Simulation summary

Within PBEsol+DMFT at 600 K with a fixed double counting, paramagnetic, ThCr2Si2-type BaCo2As2 (double counting: fixed, kelvin: 600) is found to have a DMFT-calculated electronic gap of the paramagnet of 0.0 eV, a m*/m_DFT from DMFT of 1.5, an electronic specific heat coefficient γ per formula unit from dynamical mean-field theory of 26.4 mJ/(mol K²), a maximum persistent local magnetic moment along one axis in the paramagnetic state (DMFT) of 0.3 μB and a largest equal-time local moment ⟨m_z²⟩^(1/2) from dynamical mean-field theory (DMFT) of 1.46 μB. Measurements on BaCo2As2 (I4/mmm) find a band gap of 0 eV (metallic, no gap) and a Sommerfeld coefficient of 44.4 mJ/(mol K²) (below 10 K, by relaxation calorimetry, on a single crystal).
Within PET-OMAD-S (machine-learned potential), trigonal Pb2MgS2Se [P-3m1] is found to have a wavenumber of the lowest-lying optical phonon at the Brillouin zone centre (negative if imaginary) of 48.09 cm^-1, a mean coefficient of linear thermal expansion at T = 300 K of 21.12 ppm/K, a linear thermal expansivity normal to the c-axis at 300 K of 21.94 ppm/K, a linear thermal expansivity along c at 300 K of 19.47 ppm/K, a macroscopic Grüneisen parameter at 300 K of 2.157 and a C_p at 300 K of 149.94 J/(mol K).
monoclinic Tl2HgO2 [C2/m] was studied in r2SCAN+rVV10, harmonic, where its edge wavenumber ratio ν_high/ν_low for the first gap in the r2SCAN lattice vibration spectrum (1 in the absence of a gap) equals 1.53, its vibrational zero-point energy at the r²SCAN level equals 34.8 meV per atom and its vibrational entropy S_vib at 298 K (r2SCAN) equals 204.5 J/(mol K).
tetragonal HoB2C2 [P4/mbm] was studied in PBEsol, quasi-harmonic to first order, at constant pressure, where its C_p at 300 K (PBEsol) equals 72.5 J/(mol K).
Within PET-OMAD-S (machine-learned potential), tetragonal SnSiGe2 [P-4m2] is found to have a wavenumber of the lowest-lying optical phonon at the Brillouin zone centre (negative if imaginary) of 55.18 cm^-1, a mean coefficient of linear thermal expansion at T = 300 K of 4.512 ppm/K, a linear thermal expansivity normal to the c-axis at 300 K of -3.614 ppm/K, a linear thermal expansivity along c at 300 K of 20.76 ppm/K, a macroscopic Grüneisen parameter at 300 K of 0.524 and a C_p at 300 K of 91.80 J/(mol K).
tetragonal Ti2CN [P4/mmm] was studied in PET-OMAD-S (machine-learned potential), where its mean coefficient of linear thermal expansion at T = 300 K equals 6.921 ppm/K, its macroscopic Grüneisen parameter at 300 K equals 1.773, its C_p at 300 K equals 70.52 J/(mol K) and its entropy at 298.15 K equals 52.76 J/(mol K). Measurements on TiC0.5N0.5 (alloy, Fm-3m) find a linear thermal expansion coefficient of 8.8 10⁻⁶/K (298 to 1273 K, high-temperature powder XRD).
ZnGeN2 [R-3m] was studied in PBEsol, where its entropy at 298.15 K equals 80.32 J/(mol K).
Within PBEsol, CdAg [Pm-3m] is found to have a mean coefficient of linear thermal expansion at T = 300 K of 21.32 ppm/K, a macroscopic Grüneisen parameter at 300 K of 2.836, a C_p at 300 K of 51.84 J/(mol K) and an entropy at 298.15 K of 93.60 J/(mol K). Measurements on it find a linear thermal expansion coefficient of 20 10⁻⁶/K (293 K) and a standard entropy of 98.3 J/(mol K) (298 K).
Within r2SCAN+rVV10, harmonic, trigonal NbBS [P-3m1] is found to have an edge wavenumber ratio ν_high/ν_low for the first gap in the r2SCAN lattice vibration spectrum (1 in the absence of a gap) of 1.23, a vibrational zero-point energy at the r²SCAN level of 69.7 meV per atom and a vibrational entropy S_vib at 298 K (r2SCAN) of 51.0 J/(mol K).
hexagonal Mg2Ir3Ge [P63/mmc] was studied in a learned potential, harmonic, at constant volume, on a structure that the potential relaxed and DFT didn't, where its harmonic heat capacity at 298 K by a learned potential equals 141.6 J/(mol K).
NbZnSb [P4/nmm] was studied in PBEsol, quasi-harmonic to first order, at constant pressure, with the electrons' part, if any, where its C_p at 300 K (PBEsol) equals 74.7 J/(mol K).
B1 potassium bromide (KBr) was studied in PBEsol, where its mean coefficient of linear thermal expansion at T = 300 K equals 39.54 ppm/K, its macroscopic Grüneisen parameter at 300 K equals 1.595, its C_p at 300 K equals 51.84 J/(mol K) and its entropy at 298.15 K equals 96.26 J/(mol K). Experiment gives it a linear thermal expansion coefficient of 43 10⁻⁶/K (293 to 333 K), a Grüneisen parameter of 1.46 (NaCl structure, thermodynamic), a heat capacity of 52.36 J/(mol K) (rocksalt) and a standard entropy of 95.9 J/(mol K) (cubic, 298 K).
Within a learned potential, harmonic, at constant volume, on a structure that the potential relaxed and DFT didn't, tetragonal anhydrous calcium sulfate (CaSO4) [I41/amd] is found to have a harmonic heat capacity at 298 K by a learned potential of 96.0 J/(mol K). Measurements on CaSO4 (anhydrite (insoluble), Cmcm) find a heat capacity of 23.82 cal/(mol K) (298 K).
Within PBEsol, quasi-harmonic to first order, at constant pressure, with the electrons' part, if any, LaNiSb [P63/mmc] is found to have a C_p at 300 K (PBEsol) of 74.1 J/(mol K).
Within a learned potential, harmonic, on a structure that the potential relaxed and DFT didn't, Na2LiPS4 [I-42m] is found to have a first phononic band gap edge ratio from a machine-learned interatomic potential (upper/lower, 1 when there is no gap) of 1.09, a MLIP zero-point energy E_ZPE of 44.6 meV per atom and a vibrational entropy at 298 K from a machine-learning potential of 229.6 J/(mol K).
fcc calcium metal (Ca) (at a pressure of 6 GPa) was studied in PET-OMAD-S (machine-learned potential), where its mean coefficient of linear thermal expansion at T = 300 K equals 13.44 ppm/K, its macroscopic Grüneisen parameter at 300 K equals 1.116, its C_p at 300 K equals 24.13 J/(mol K) and its entropy at 298.15 K equals 35.44 J/(mol K). In the lab, Ca (fcc, Fm-3m) at ambient pressure shows a Grüneisen parameter of 1.14. In the lab, Ca (α, Fm-3m) at ambient pressure shows a linear thermal expansion coefficient of 22.14 10⁻⁶/K (273 to 293 K) and a standard entropy of 41.42 J/(mol K) (298.15 K). In the lab, Ca (α, fcc, Fm-3m) at ambient pressure shows a heat capacity of 25.31 J/(mol K) (298 K).